| Compound | Symmetry | Case | Method | V/N [Å3/atom] | experimental value |
|---|---|---|---|---|---|
| IrRhO<sub>4</sub> | P-42<sub>1</sub>m | - | DFT (r2SCAN) | 10.5 | - |
| Na4Ba3Pd3 | Cmmm | - | r2SCAN+rVV10 | 35.3 | - |
| TaSF3 | Immm | - | r2SCAN+rVV10 | 16.9 | - |
| boron nitride | P-6m2 | - | rev-vdW-DF2 | 8.9 | BN (F-43m): volume = 5.91 Å³/atom (diffraction) |
| Al<sub>2</sub>BeTe<sub>4</sub> | I-42m | - | HSE06+D3 | 28.1 | - |
| CdHoCsTe<sub>3</sub> | Cmcm | - | DFT (r2SCAN) | 38.1 | volume = 36.72 Å³/atom (293 K, diffraction) |
| Na3ScBr6 | P-31c | - | DFT (r2SCAN) | 30.0 | volume = 29.78 Å³/atom (diffraction) |
| AgLaOTe | P4/nmm | - | DFT (r2SCAN) | 22.4 | - |
| SnHfLi | P6<sub>3</sub>/mmc | - | DFT (r2SCAN) | 18.9 | - |
| Fe<sub>3</sub>Ca<sub>5</sub>O<sub>8</sub> | F222 | - | r2SCAN+U | 12.4 | - |
| rock-salt SnTe | Fm-3m | +0.75% biaxial strain in the (0001) plane | DFT (PBE) | 33.1 | unstrained SnTe (Fm-3m): volume = 31.11 Å³/atom (diffraction) |
| Be<sub>4</sub>Y<sub>2</sub>O<sub>7</sub> | P-4 | - | DFT (r2SCAN) | 10.2 | - |
| InGa2P2Sb | Imm2 | - | PET-OMat-S (machine-learned potential) | 25.4 | - |
| Mn<sub>3</sub>Ba<sub>2</sub>As<sub>3</sub>F | P4/nmm | - | r2SCAN+rVV10 | 22.3 | - |
| hexagonal graphite (carbon) | - | (0001)-plane biaxial strain: -0.5% | rev-vdW-DF2 | 8.6 | unstrained C (P63/mmc): volume = 8.82 Å³/atom (diffraction) |
| HfBe<sub>2</sub>La<sub>2</sub>BaO<sub>8</sub> | P-3 | - | hybrid DFT (HSE06) | 12.9 | - |